DFT results

According to r2SCAN meta-GGA, Au6Al (R-3) (at 10 GPa) has a volume per atom of 16.3 Å³/atom.
At the r²SCAN+U level, K4PuF10 (C2/m) shows a volume per atom of 17.4 Å³/atom.
At the DFT-LDA level, Cr3Pd (Pm-3n) shows a volume per atom of 11.8 Å³/atom.
At the PET-OMat-S (machine-learned potential) level, PdBa$_{2}$S (P4/mmm, no. 123) shows a volume per atom of 34.3 Å³/atom.
Measurements on Ba2CaCuFe2F14 (C2/c) find a volume of 13.65 Å³/atom (diffraction). At the r²SCAN+U level, Ba2CaCuFe2F14 (C2/c) shows a volume per atom of 13.7 Å³/atom.
At the r2SCAN meta-GGA level, YCu2Zn3 (P6/mmm) shows a volume per atom of 15.6 Å³/atom.
At the SCAN+rVV10 level, Hf2GaC (R3m) shows a volume per atom of 15.8 Å³/atom.
At the HISS level, AlMnMo (I4mm, no. 107) shows a volume per atom of 13.2 Å³/atom.
According to r2SCAN meta-GGA, NaLaZr2O6 (R3) (-0.75% uniaxial strain along [1-100]) has a volume per atom of 13.5 Å³/atom.
At the r²SCAN+rVV10 level, MgGeAs2 (I-42d) shows a volume per atom of 24.4 Å³/atom.
According to DFT-LDA, AsFCl2 (Cm) (remark: doubtful: it relaxed to a cell whose proportions differ from the given one's by over 8%) has a volume per atom of 22.2 Å³/atom.
In the lab, YbIn3 (Pm-3m) shows a volume of 24.60 Å³/atom (diffraction). At the BEEF-vdW level, YbIn3 (Pm-3m) shows a volume per atom of 26.2 Å³/atom.
At the SevenNet-0 (machine-learned potential) level, Zr$_{3}$Si$_{4}$C$_{7}$ (R3m, no. 160) shows a volume per atom of 12.9 Å³/atom.
According to r2SCAN meta-GGA, IrSiGe (Pmn21) has a volume per atom of 16.3 Å³/atom.
At the PBEsol+D3(BJ) level, RbCs$_{3}$S$_{2}$ (P$\bar{4}$m2, no. 115) shows a volume per atom of 39.4 Å³/atom.
At the r2SCAN meta-GGA level, Zn$_{3}$Cd$_{2}$O$_{5}$ (Cmc2$_{1}$, no. 36) shows a volume per atom of 12.4 Å³/atom.
At the r2SCAN meta-GGA level, Ga$_{2}$Fe$_{2}$V$_{3}$ (R$\bar{3}$m, no. 166) shows a volume per atom of 12.9 Å³/atom.
According to vdW-DF-cx, Pb$_{2}$CuBa (Cmcm, no. 63) has a volume per atom of 29.2 Å³/atom.
At the r²SCAN+rVV10 level, Y$_{5}$P$_{4}$S (I4/mmm, no. 139) shows a volume per atom of 22.4 Å³/atom.
According to r²SCAN+U, W$_{3}$Zn$_{2}$O$_{8}$ (R$\bar{3}$m, no. 166) has a volume per atom of 11.3 Å³/atom.
At the HSE06 hybrid DFT level, FeSn4 (I4/mmm) shows a volume per atom of 22.5 Å³/atom.
According to r²SCAN+rVV10, Bi$_{6}$Al$_{2}$Ca$_{5}$ (Pbam, no. 55) has a volume per atom of 30.6 Å³/atom.
When WSe2 (P63/mmc) is measured, the volume is 20.15 Å³/atom (diffraction). According to DFT-LDA, 3R-WSe2 (R3m) has a volume per atom of 19.6 Å³/atom.
At the rev-vdW-DF2 level, KHCl$_{2}$ (R$\bar{3}$m, no. 166) shows a volume per atom of 30.2 Å³/atom.